First-principles data

According to r²SCAN, TaNi2Pt (No. 63) has a reflectivity for light of wavelength 450 nm of 61 %, a reflectivity for light of wavelength 550 nm of 57 %, a reflectivity for light of wavelength 633 nm of 57 % and a reflectivity for light of wavelength 650 nm of 57 %.
According to r²SCAN+U shifted to the HSE06 gap, Ag3UBr2Cl6 (No. 12) has a long-wavelength refractive index of 2.01, an optical permittivity ε_opt of 4.04, an optical constant n at 589 nm of 2.33, a long-wavelength Δn of 0.122, a birefringence Δn at 589 nm of 0.308 and a direct optical absorption onset E_onset at 1 μm⁻¹ of 1.97 eV.
According to HSE06+D3, Cd2SeS (R3m) has a V/N of 26.1 Å³ per atom.
At the HSE06 level, Mn2S3 (No. 12) shows a calculated E_g (one spin channel) of 2.22 eV.
At the r²SCAN+rVV10 with HSE06 band edges level, trigonal Si3N4(10-10) grown on CuInS2(110) shows a valence-band offset (Si3N4 minus CuInS2) of -1.65 eV and a conduction-band offset (Si3N4 minus CuInS2) of 3.30 eV.
At the G₀W₀@r²SCAN level, YZrSn (No. 139) (start: r²SCAN) shows a G0W0 electron lifetime at 2 eV of 4.9 fs, a G0W0 electron inelastic mean free path at 2 eV of 1.9 nm, a τ_h at 2 eV (G₀W₀) of 4.3 fs, an inelastic scattering length of holes at 2 eV in the G0W0 approximation of 0.9 nm and a G0W0 electron inelastic mean free path at 5 eV of 0.4 nm.
At the HSE06 with spin–orbit coupling level, the AlxGa1−xAs (x = 0.8125)/AlxGa1−xAs (x = 0.4375) heterojunction, coherently strained to (001)-oriented Al0.4375Ga0.5625As shows a conduction-band offset (Al0.4375Ga0.5625As minus Al0.8125Ga0.1875As) of 0.154 eV, a valence-band offset (Al0.8125Ga0.1875As minus Al0.4375Ga0.5625As) of -0.221 eV, a calculated band gap of Al0.8125Ga0.1875As of 1.977 eV and a calculated band gap of Al0.4375Ga0.5625As of 1.910 eV.
At the r²SCAN level, Zr2Nb4Ge3C3 (C2/c) shows a Zr 4d projected DOS at the Fermi level (states/eV per Zr atom) of 0.63, a Nb 4d projected DOS at the Fermi level (states/eV per Nb atom) of 0.79, a Ge 4s projected DOS at the Fermi level (states/eV per Ge atom) of 0.026, a Ge 4p projected DOS at the Fermi level (states/eV per Ge atom) of 0.28 and a C 2p projected DOS at the Fermi level (states/eV per C atom) of 0.082.
At the r²SCAN level, AgBC4N4 (No. 215) shows an incompressibility of 37 GPa.
At the HSE06 with spin–orbit coupling level, electrons in Ba5Bi2OSe (No. 123) shows a S at carrier concentration 1e+19 cm⁻³ and T = 900 K of -286 μV K⁻¹, a S at carrier concentration 1e+20 cm⁻³ and T = 900 K of -164 μV K⁻¹ and a S at carrier concentration 1e+21 cm⁻³ and T = 900 K of -109 μV K⁻¹.
At the r²SCAN level, ordered Cs0.5Rb1.5Te (No. 115) shows a m_e* of 0.32 mₑ.
According to r²SCAN, ZrPd4Al3 (No. 166) has a V_zz(Zr) of -4.92 ×10²¹ V/m², an electric field gradient asymmetry η at the zirconium nucleus of 0.00, a Zr quadrupolar coupling constant C_Q (absolute value) of 20.9 MHz and a Zr NQR frequency ν_NQR (highest line) of 6.28 MHz.
According to r²SCAN, Ca2(AsO4)Cl (Pbcm) (at 600 K) has a cubic anharmonicity of the forces at classical thermal amplitudes as a percentage of the harmonic term of 23, a Γ_4ph as a percentage of Γ_total for heat-carrying phonons of 17 and a percentage of lattice thermal conductivity from wave-like tunnelling of 41.
According to r²SCAN, MgCdSi2P4 (No. 82) has a Pugh's ratio B/G of 2.02, a speed of sound (longitudinal) of 6.57 km s⁻¹, a v_t of 3.59 km s⁻¹, an average sound speed v_avg of 4.00 km s⁻¹, a T_D of 431 K and a κ_ph,min of 1.0 W/(m K).
At the r²SCAN+rVV10 level, P6/mmm YSi2(10-11) on Fm-3m GeTe(100) shows a d_min (film–substrate) of 2.49 Å and an interfacial dipole energy of -0.11 eV.
At the r²SCAN level, CaLaZn (No. 107) shows a cohesive energy of 2.68 eV atom⁻¹ and a density of 4.40 g/cm^3.
At the HSEsol level, Sr3TiPbO7 (No. 107) shows a calculated bandgap energy of 2.56 eV.
At the r²SCAN+U level, Yb2NpO6 (No. 136) shows a calculated bandgap energy of 0.92 eV.
At the r²SCAN+rVV10 level, Ca3WO6(001) covered by BaCu2O2(001) shows a work of separation of 2.10 J/m^2, a d_min (film–substrate) of 1.91 Å and an interfacial dipole energy of -1.19 eV.
According to r²SCAN, NaBaScSi2O7 (P21/m) has an oxygen 2p occupation number per atom of 5.2 and a DOS-weighted average of E − E_VBM over occupied O 2p states of -2.17 eV.
According to HSE06 with spin–orbit coupling, holes in Sc2SnTe4 (No. 12) has a S at carrier concentration 1e+18 cm⁻³ and T = 300 K of 374 μV K⁻¹, a S at carrier concentration 1e+19 cm⁻³ and T = 300 K of 193 μV K⁻¹ and a S at carrier concentration 1e+20 cm⁻³ and T = 300 K of 65 μV K⁻¹.
At the HSE06 level, AgBiS2 (I41/amd) shows a calculated bandgap energy of 0.83 eV. Measurements on AgBiS2 (phase not stated) find an optical gap of 0.9 eV (reflectivity).
At the r²SCAN level, AgYF4 (P4/mmm) (on the lattice of AgSbF4) shows a calculated bandgap energy of 3.09 eV.
At the LDA level, hcp In shows a V/N of 24.6 Å³ per atom. In the lab, In (I4/mmm) shows a volume of 25.49 Å³/atom (diffraction).
At the r²SCAN level, CuTaS3 (No. 62) (at 600 kelvin) shows a cutoff frequency for 50% of the phonon heat transport of 40 1/cm and a cutoff frequency for 90% of the phonon heat transport of 92 1/cm.
According to MACE-MPA-0 (machine-learned potential), Ga4Si (No. 87) (remark: doubtful: it relaxed to a cell whose proportions differ from the given one's by over 8%) has a formation energy of 0.14 eV atom⁻¹.
According to r²SCAN+U, MnPt3O6 (Cmmm) has an energy above the hull (EAH) of 0.0 meV per atom, a density of 10.69 g/cm^3 and a formation energy E_f calculated with spin–orbit coupling (SOC) of -1.050 eV atom⁻¹.
According to r²SCAN+rVV10, NiBi2 (No. 62) has an electronic DOS at the Fermi energy of 0.44 per eV per atom.
According to HSE06, Rb2TcBr4Cl2 (No. 139) has a calculated min. direct gap of 2.69 eV.
At the r²SCAN level, RbLiPbF6 (P-31c) shows an average Bader volume of Rb of 27.2 Å³, an average Bader volume of Li of 3.0 Å³, an average Bader volume of Pb of 13.2 Å³ and an average Bader volume of F of 17.1 Å³.
According to r²SCAN+rVV10, Na4ThS4 (No. 12) has a DOS effective mass m_d* of the conduction band of 2.3 mₑ, a 300 K effective density of conduction-band states N_C of 8.6e+19 per cm³, a gap to the next-higher conduction band of 0.30 eV, a hole effective mass of 2.1 mₑ, a hole DOS effective mass of 4.9 mₑ and a N_v at 300 K of 2.7e+20 per cm³.
According to r²SCAN, BaSrMg2F8 (I-4) (at 300 K) has a cutoff frequency for 50% of the phonon heat transport of 44 1/cm and a cutoff frequency for 90% of the phonon heat transport of 176 1/cm.